Calculated properties

When NSe in No. 14 is calculated with GW (G₀W₀@HSE06), the calculated band-gap energy is 2.3 eV.

We ran r²SCAN+rVV10 on Ba2GaSbN in No. 11 and found that its mean Bader atomic volume of barium is 28.9 Å3, its mean Bader atomic volume of gallium is 20.5 Å3, its mean Bader atomic volume of antimony is 44.9 Å3 and its mean Bader atomic volume of nitrogen is 19.2 Å3.

When Fe60B20P12Co8 glass is calculated with r2SCAN (remark: a learned potential made the glass), the material density is 7.052 g/cm^3, the average coordination number is 11.69, the average bond length is 2.441 Å and the ΔE_form is -0.077 eV atom⁻¹.

We ran TM on BaPd2Cd in No. 59 (cell parameters taken from BaPd2Ga) and found that its DOS within ~0.2 eV of E_F is 0.394 states/eV per atom.

When Nb4CN3 in No. 38 is calculated with r2SCAN, the electrical resistivity at 300 K is 21 μΩ-cm.

When TiTaNbC3 in No. 164 is calculated with PBEsol (remark: without LO-TO splitting), the ω_max(Γ) is 709 cm⁻¹.

We ran r2SCAN on GaAlO3 in No. 148 (temperature: 300) and found that its LTC in the direction of easiest heat flow at 300 K from the phonon Boltzmann equation at the r2SCAN level is 17.56 W/mK, its isotopically pure average lattice thermal conductivity at 300 K (r2SCAN, BTE) is 16.23 W/mK, its fractional four-phonon contribution to the inverse lifetime of heat-carrying phonons at 300 K from Boltzmann transport theory at the r2SCAN level is 3.7 %, its Λ_50 at 300 K (phonon BTE, r2SCAN) is 66.8 nm, its lattice thermal conductivity along the a axis at 300 K from the Boltzmann transport equation with r2SCAN is 15.38 W/mK and its lattice thermal conductivity along the b axis at 300 K (BTE, r2SCAN) is 15.38 W/mK.

We ran r2SCAN on NaLi2Rh3O6 in No. 12 and found that its density of states effective mass for electrons is 3.2 m_0, its N_c at 300 K is 1.4e+20 cm^-3, its energy of the next conduction band above the lowest one is 0.15 eV, its m_h is 6.2 m_0, its density of states effective mass of holes is 13 m_0 and its N_v at 300 K is 1.1e+21 cm^-3.

We ran r²SCAN+rVV10 shifted to the HSE06 gap on C23H29O4P in No. 1 and found that its refractive index at 589 nm in a direction 52° from the b axis is 1.61, its n(589 nm) at 40° from c is 1.70 and its refractive index at 589 nm in a direction 33° from the a axis is 1.75.

When CuAl(001) [C2/m] deposited on PbTiO3(100) [P4mm] is calculated with r²SCAN+rVV10, the minimum distance across the interface d_min is 1.86 Å and the interfacial dipole is 0.470 eV.

We ran r2SCAN on CrN in No. 194 (evaluated at temperature T = 600 K) and found that its lattice component of thermal conductivity (κ_l) is 33 W/mK, its monoisotopic lattice thermal conductivity is 33 W/mK, its phonon thermal conductivity κ_ph in grains of size 100 nm is 18 W/mK, its thermal diffusivity of the lattice is 7.7 mm²/s, its volumetric specific heat at constant volume is 4.27 MJ/(m³ K) and its specific-heat-weighted anharmonic phonon linewidth in percent of frequency is 1.3.

We ran r2SCAN on Li5Ca7Sn11 in No. 63 and found that its ω_p is 2.14 eV, its Fermi-surface rms average of v_F is 3.91 ×10⁵ m/s, its λ × ρ_0 is 45.9 ×10⁻¹⁶ Ω m², its smallest intraband plasma frequency is 0.64 eV, its largest intraband plasma frequency is 3.46 eV and its ρ × λ (best axis) is 18.5 ×10⁻¹⁶ Ω m².

We ran r²SCAN+rVV10 on NbBS in P-3m1 and found that its calculated band-gap energy is 0.0 eV.

When amorphous SiO2–La2O3–ZrO2 (62.1 mol% SiO2, 24.2 mol% La2O3, 13.7 mol% ZrO2) is calculated with r²SCAN+rVV10 (remark: a learned potential made the glass; this method failed its lab check; its conductivities tend to be low), the Allen–Feldman (AF) thermal conductivity at T = 300 K is 0.632 W/mK and the heat diffusivity at 300 K is 0.312 mm²/s.

When Ba2Mg4ZnIn3 in P-4m2 is calculated with r2SCAN, the Ba 5p PDOS per atom integrated over occupied states is 6.0, the DOS-weighted average of E − E_F over occupied Ba 5p states is -13.78 eV, the Zn 3d PDOS per atom integrated over occupied states is 10, the DOS-weighted average of E − E_F over occupied Zn 3d states is -7.21 eV, the In 5s PDOS per atom integrated over occupied states is 1.7 and the DOS-weighted average of E − E_F over occupied In 5s states is -5.36 eV.

We ran r²SCAN+rVV10 on K5Te3 in No. 87 and found that its mean atomic volume is 37 Å^3/atom. Measurements on it find a volume of 37.56 Å³/atom (diffraction).

When Ba3MnSn2O9 in No. 164 is calculated with r²SCAN+U, the E_hull is 49 meV per atom, the D_calc is 7.04 g/cm^3 and the ΔE_f with SOC is -2.495 eV atom⁻¹.

When CaMnSi2O6 in No. 148 is calculated with G0W0+BSE, the lowest direct exciton binding energy is 0.662 eV and the refractive index at 589 nm including excitonic effects is 1.730. In experiments on CaMnSi2O6 (johannsenite, C2/c), the refractive index is 1.708 (at 589 nm, middle principal value).

We ran r²SCAN+rVV10 on Rb2Ac2HfSe6 in No. 12 and found that its Rb 4p PDOS per atom integrated over occupied states is 6.0, its Rb 4p-band center vs. VBM (occupied states) is -10.30 eV, its Ac 6d PDOS per atom integrated over occupied states is 1.8, its Ac 5f PDOS per atom integrated over occupied states is 0.5, its Ac 5f-band center vs. VBM (occupied states) is -2.21 eV and its Hf 5d PDOS per atom integrated over occupied states is 2.5.

When MnPd5Zn6 in No. 71 is calculated with r2SCAN, the mean atomic volume is 14 Å^3/atom.

When Ti2Ni in No. 139 (biaxially strained by -1.2% in the (001) plane) is calculated with PET-OMAD-S (machine-learned potential), the lowest optical phonon frequency at Γ (imaginary shown as negative) is 170.5 cm⁻¹.

We ran r²SCAN+rVV10 on Ru(0001) deposited on CaSnO3(001) (orthorhombic perovskite structure) and found that its interfacial distance is 1.36 Å.

We ran derived from AMSET without the carriers' screening of phonons (r²SCAN's bands fitted to HSE06's, with spin-orbit coupling), and from the phonons' Boltzmann equation (r²SCAN+rVV10) on CdSbAs in No. 24 (temperature: 300) and found that its figure of merit zT at 600 K and optimal hole doping, with κ_l scaled from its 300 K value is 0.41.

When conduction-band electrons in La3AgO6 in No. 10 is calculated with r²SCAN with spin–orbit coupling, the Seebeck coefficient S at T = 300 K and doping concentration 1e+18 cm⁻³ is -615 μV K⁻¹, the Seebeck coefficient S at T = 300 K and doping concentration 1e+19 cm⁻³ is -418 μV K⁻¹, the Seebeck coefficient S at T = 300 K and doping concentration 1e+20 cm⁻³ is -224 μV K⁻¹ and the Seebeck coefficient S at T = 300 K and doping concentration 1e+21 cm⁻³ is -57 μV K⁻¹.

When ordered Ta2W0.5Mo0.5 in No. 123 is calculated with PET-MAD-S 1.6 (machine-learned potential), the lowest optical phonon frequency at Γ (imaginary shown as negative) is 69.23 cm⁻¹.

We ran r²SCAN+rVV10 with HSE06 band edges on substitutional As on the Se site (As_Se) in rhombohedral InSe (3a (0, 0, 0.28)) and found that its (0/-) acceptor level above the valence band is 0.04 eV and its (0/-) acceptor level below the conduction band is 1.10 eV.

When C3H9AsN6O4 in No. 2 is calculated with r²SCAN+rVV10, the H–N nearest-neighbor distance is 1.01 Å, the H–O nearest-neighbor distance is 1.01 Å, the C–N nearest-neighbor distance is 1.32 Å and the As–O nearest-neighbor distance is 1.66 Å.

When ZrTe2Br5 in No. 12 is calculated with HSE06, the assured hole DOS mass m_dh calculated with the HSE06 hybrid functional is 3.11 m_0.

When SrSeO3 in No. 62 is calculated with r2SCAN, the E_hull is 0.0 meV per atom, the E_coh is 4.62 eV atom⁻¹ and the D_calc is 4.65 g/cm^3.

When Pd2Ag in I4/mmm is calculated with PBEsol, the DOS within ~0.2 eV of E_F is 1.150 states/eV per atom, the mean Fermi velocity ⟨v_F⟩ is 3.079 10⁵ m/s, the polycrystalline shear modulus in the Voigt-Reuss-Hill approximation is 56.36 GPa, the Young's modulus (Voigt–Reuss–Hill average) is 152.4 GPa, the single-crystal elastic constant C11 is 277.2 GPa and the single-crystal elastic constant C12 is 93.53 GPa.

When ScRh4Sn6 in No. 121 is calculated with r2SCAN, the V_zz(Sc) is 2.45 ×10²¹ V/m², the EFG asymmetry (Sc) is 0.00, the absolute value of eQV_zz/h at the scandium nucleus is 13.1 MHz, the highest-frequency Sc NQR line is 2.80 MHz, the V_zz(Rh) is -3.57 ×10²¹ V/m² and the EFG asymmetry (Rh) is 0.59.

When Zr2Ti2PbGa in No. 107 is calculated with r2SCAN (remark: without LO-TO splitting), the ω_max(Γ) is 243 cm⁻¹.